DFT results

crystal; space group; system; method; remark; result; experiment
Sr3GeAs4; #62; -; r²SCAN+rVV10; -; "Bader partial charge averaged over Sr sites 1.42 e; Bader partial charge averaged over Ge sites 0.35 e; Bader partial charge averaged over As sites -1.16 e"; -
AgZnGaS3 (silver zinc gallium sulfide); #8; -; SevenNet-0 (machine-learned potential); without LO-TO splitting; highest optical phonon frequency at Γ 332 1/cm; -
Tl2PbCrCl6 (thallium lead chromium chloride); #2; -; r²SCAN+U+rVV10; -; "ΔE_hull 47 meV atom⁻¹; density ρ 5.21 g/cc; E_form (SOC) -1.191 eV per atom"; -
N2H9AsO4; #14; -; r²SCAN+rVV10; -; "ΔE_hull 8 meV atom⁻¹; atomisation energy per atom 3.67 eV per atom; density ρ 2.09 g/cc"; density = 1.99 g/cm³ (298 K)
ordered In1.5Ga0.5O3; #206; Mg_Ga center; hybrid DFT (HSE06); further charges may be stable; "(1+/0) defect level above the top of the valence band 0.26 eV; (1+/0) defect level below the bottom of the conduction band 2.48 eV; (0/1-) defect level above the top of the valence band 0.53 eV; (0/1-) defect level below the bottom of the conduction band 2.22 eV"; -
Ba2HTeF; #119; -; r²SCAN+rVV10; -; formation energy -2.33 eV per atom; -
Pt-Ni-Ag-Ru compound Pt2Ni2AgRu3; #25; -; DFT-PBEsol; doubtful: it relaxed to a cell whose proportions differ from the given one's by over 8%; V/N 13.4 A^3/atom; -
4H-SiC; -; at 5 gigapascals; DFT-PBEsol; without LO-TO splitting; highest optical phonon frequency at Γ 927 1/cm; SiC (3-layer polytype, F-43m) at ambient pressure: highest zone-centre phonon = 795 cm⁻¹ (Raman)